We ran r2SCAN meta-GGA on CeScS3 [Pnma] (absolute temperature 600 K) and found that its lattice thermal conductivity (κl) along [100] is 1.3 W/mK, its b-axis lattice thermal conductivity is 1.2 W/mK and its κ_lat (c axis) is 1.1 W/mK.

When Rb2TiP2 [Ibam] (absolute temperature 600 K) is calculated with r²SCAN+rVV10, the lattice thermal conductivity (κl) along [100] is 0.57 W/mK, the b-axis lattice thermal conductivity is 0.44 W/mK and the κ_lat (c axis) is 2.1 W/mK.

When La3SbN2 [Pmmn] (absolute temperature 600 K) is calculated with r2SCAN meta-GGA, the lattice thermal conductivity (κl) along [100] is 1.9 W/mK, the b-axis lattice thermal conductivity is 1.6 W/mK and the κ_lat (c axis) is 1.6 W/mK.

When iron pyrite (FeS2) (absolute temperature 300 K) is calculated with r2SCAN meta-GGA, the κph is 43 W/mK, the lattice contribution to thermal conductivity in the isotopically pure limit is 46 W/mK, the κph with boundary scattering for 100 nm grains is 27 W/mK, the thermal diffusivity of the lattice is 17 mm²/s, the constant-volume heat capacity is 2.56 MJ/(m³ K) and the anharmonic phonon linewidth as a percentage of phonon frequency (weighted by heat capacity) is 0.18. Experimentally, it has a thermal conductivity of 38.9 W/(m K) (pyrite, single crystal, 295 K).

We ran r²SCAN+U on Sr6Ni5O15 [R32] (absolute temperature 600 K) and found that its lattice thermal conductivity (κl) along [100] is 1.1 W/mK, its b-axis lattice thermal conductivity is 1.1 W/mK and its κ_lat (c axis) is 2.1 W/mK.

We ran r2SCAN meta-GGA on Ba2Pd(PO4)2 [C2/m] (absolute temperature 600 K) and found that its κph is 1.9 W/mK, its lattice contribution to thermal conductivity in the isotopically pure limit is 1.9 W/mK, its κph with boundary scattering for 100 nm grains is 1.6 W/mK, its thermal diffusivity of the lattice is 0.86 mm²/s, its constant-volume heat capacity is 2.24 MJ/(m³ K) and its anharmonic phonon linewidth as a percentage of phonon frequency (weighted by heat capacity) is 4.5.

When Ca6ZrS8 [Fm-3m] (at 600 K) is calculated with r2SCAN meta-GGA, the κph is 3.0 W/mK, the lattice contribution to thermal conductivity in the isotopically pure limit is 3.0 W/mK, the κph with boundary scattering for 100 nm grains is 2.3 W/mK, the thermal diffusivity of the lattice is 1.8 mm²/s, the constant-volume heat capacity is 1.68 MJ/(m³ K) and the anharmonic phonon linewidth as a percentage of phonon frequency (weighted by heat capacity) is 2.4.

We ran r2SCAN meta-GGA on Ca2MgPtO6 [P21/c] (at 300 K) and found that its lattice thermal conductivity (κl) along [100] is 5.2 W/mK, its b-axis lattice thermal conductivity is 5.0 W/mK and its κ_lat (c axis) is 5.7 W/mK.

When antiperovskite Ca3SnO [Pm-3m] (at 300 K) is calculated with r2SCAN meta-GGA, the κph is 7.0 W/mK, the lattice contribution to thermal conductivity in the isotopically pure limit is 7.1 W/mK, the κph with boundary scattering for 100 nm grains is 5.2 W/mK, the thermal diffusivity of the lattice is 4.1 mm²/s, the constant-volume heat capacity is 1.71 MJ/(m³ K) and the anharmonic phonon linewidth as a percentage of phonon frequency (weighted by heat capacity) is 1.5. As measured, Ca3SnO (Pm-3m) has a thermal conductivity of 1.7 W/(m K) (polycrystal, doped, 290 K, four-contact measurement).

When Nd3NiAlS7 [P63] (at 300 K) is calculated with r2SCAN meta-GGA, the κph is 1.8 W/mK, the lattice contribution to thermal conductivity in the isotopically pure limit is 1.8 W/mK, the κph with boundary scattering for 100 nm grains is 1.3 W/mK, the thermal diffusivity of the lattice is 1.0 mm²/s, the constant-volume heat capacity is 1.72 MJ/(m³ K) and the anharmonic phonon linewidth as a percentage of phonon frequency (weighted by heat capacity) is 2.1.

When Ho3GaS6 [Cmc2_1] (absolute temperature 600 K) is calculated with r2SCAN meta-GGA, the κph is 1.7 W/mK, the lattice contribution to thermal conductivity in the isotopically pure limit is 1.7 W/mK, the κph with boundary scattering for 100 nm grains is 1.2 W/mK, the thermal diffusivity of the lattice is 0.94 mm²/s, the constant-volume heat capacity is 1.80 MJ/(m³ K) and the anharmonic phonon linewidth as a percentage of phonon frequency (weighted by heat capacity) is 3.6.

We ran r2SCAN meta-GGA on AgTa3O8 [Ibam] (absolute temperature 600 K) and found that its κph is 2.2 W/mK, its lattice contribution to thermal conductivity in the isotopically pure limit is 2.2 W/mK, its κph with boundary scattering for 100 nm grains is 2.1 W/mK, its thermal diffusivity of the lattice is 0.63 mm²/s, its constant-volume heat capacity is 3.43 MJ/(m³ K) and its anharmonic phonon linewidth as a percentage of phonon frequency (weighted by heat capacity) is 7.2.

We ran r²SCAN+U on Fe2Pt2O7 [Fd-3m] (absolute temperature 300 K) and found that its κph is 6.2 W/mK, its lattice contribution to thermal conductivity in the isotopically pure limit is 6.2 W/mK, its κph with boundary scattering for 100 nm grains is 3.7 W/mK, its thermal diffusivity of the lattice is 2.1 mm²/s, its constant-volume heat capacity is 2.93 MJ/(m³ K) and its anharmonic phonon linewidth as a percentage of phonon frequency (weighted by heat capacity) is 3.7.

We ran r²SCAN+U on Cu2GaCrO4 [P-3m1] (absolute temperature 300 K) and found that its κph is 40 W/mK, its lattice contribution to thermal conductivity in the isotopically pure limit is 41 W/mK, its κph with boundary scattering for 100 nm grains is 17 W/mK, its thermal diffusivity of the lattice is 14 mm²/s, its constant-volume heat capacity is 2.88 MJ/(m³ K) and its anharmonic phonon linewidth as a percentage of phonon frequency (weighted by heat capacity) is 1.1.

When ZnRh2Se4 [Fd-3m] (absolute temperature 600 K) is calculated with r2SCAN meta-GGA, the κph is 6.7 W/mK, the lattice contribution to thermal conductivity in the isotopically pure limit is 6.8 W/mK, the κph with boundary scattering for 100 nm grains is 3.8 W/mK, the thermal diffusivity of the lattice is 3.4 mm²/s, the constant-volume heat capacity is 2.00 MJ/(m³ K) and the anharmonic phonon linewidth as a percentage of phonon frequency (weighted by heat capacity) is 1.6.

When Na2Cd3Br8 [C2/m] (absolute temperature 300 K) is calculated with r²SCAN+rVV10, the κph is 0.62 W/mK, the lattice contribution to thermal conductivity in the isotopically pure limit is 0.62 W/mK, the κph with boundary scattering for 100 nm grains is 0.54 W/mK, the thermal diffusivity of the lattice is 0.44 mm²/s, the constant-volume heat capacity is 1.40 MJ/(m³ K) and the anharmonic phonon linewidth as a percentage of phonon frequency (weighted by heat capacity) is 7.4.

We ran r²SCAN+U on Li8CoO6 [P6_3cm] (absolute temperature 300 K) and found that its lattice thermal conductivity (κl) along [100] is 7.1 W/mK, its b-axis lattice thermal conductivity is 7.1 W/mK and its κ_lat (c axis) is 6.6 W/mK.

When RaAl4S7 [Pmn2_1] (absolute temperature 600 K) is calculated with r2SCAN meta-GGA, the κph is 0.87 W/mK, the lattice contribution to thermal conductivity in the isotopically pure limit is 0.88 W/mK, the κph with boundary scattering for 100 nm grains is 0.79 W/mK, the thermal diffusivity of the lattice is 0.51 mm²/s, the constant-volume heat capacity is 1.70 MJ/(m³ K) and the anharmonic phonon linewidth as a percentage of phonon frequency (weighted by heat capacity) is 4.2.

We ran r²SCAN+U on CaMo2O4 [Pmmn] (at 600 K) and found that its κph is 4.9 W/mK, its lattice contribution to thermal conductivity in the isotopically pure limit is 5.0 W/mK, its κph with boundary scattering for 100 nm grains is 3.9 W/mK, its thermal diffusivity of the lattice is 1.7 mm²/s, its constant-volume heat capacity is 2.89 MJ/(m³ K) and its anharmonic phonon linewidth as a percentage of phonon frequency (weighted by heat capacity) is 2.4.

When Zn2SiO5 [Imm2] (absolute temperature 300 K) is calculated with r2SCAN meta-GGA, the κph is 4.0 W/mK, the lattice contribution to thermal conductivity in the isotopically pure limit is 4.0 W/mK, the κph with boundary scattering for 100 nm grains is 2.5 W/mK, the thermal diffusivity of the lattice is 1.9 mm²/s, the constant-volume heat capacity is 2.15 MJ/(m³ K) and the anharmonic phonon linewidth as a percentage of phonon frequency (weighted by heat capacity) is 3.0.

We ran r2SCAN meta-GGA on Zn2InCr3S8 [R-3m] (absolute temperature 300 K) and found that its κph is 11 W/mK, its lattice contribution to thermal conductivity in the isotopically pure limit is 12 W/mK, its κph with boundary scattering for 100 nm grains is 4.8 W/mK, its thermal diffusivity of the lattice is 5.8 mm²/s, its constant-volume heat capacity is 1.96 MJ/(m³ K) and its anharmonic phonon linewidth as a percentage of phonon frequency (weighted by heat capacity) is 0.99.

When sodalite-type Li4Al3Si3O12Cl (absolute temperature 600 K) is calculated with r2SCAN meta-GGA, the κph is 4.0 W/mK, the lattice contribution to thermal conductivity in the isotopically pure limit is 4.0 W/mK, the κph with boundary scattering for 100 nm grains is 3.0 W/mK, the thermal diffusivity of the lattice is 1.4 mm²/s, the constant-volume heat capacity is 2.78 MJ/(m³ K) and the anharmonic phonon linewidth as a percentage of phonon frequency (weighted by heat capacity) is 4.2.

We ran r2SCAN meta-GGA on MgSeO4 [Cmcm] (absolute temperature 300 K) and found that its lattice thermal conductivity (κl) along [100] is 11 W/mK, its b-axis lattice thermal conductivity is 7.7 W/mK and its κ_lat (c axis) is 7.3 W/mK.

We ran r2SCAN meta-GGA on zircon-type YbAsO4 (absolute temperature 600 K) and found that its κph is 4.5 W/mK, its lattice contribution to thermal conductivity in the isotopically pure limit is 4.5 W/mK, its κph with boundary scattering for 100 nm grains is 3.5 W/mK, its thermal diffusivity of the lattice is 1.5 mm²/s, its constant-volume heat capacity is 2.96 MJ/(m³ K) and its anharmonic phonon linewidth as a percentage of phonon frequency (weighted by heat capacity) is 3.7.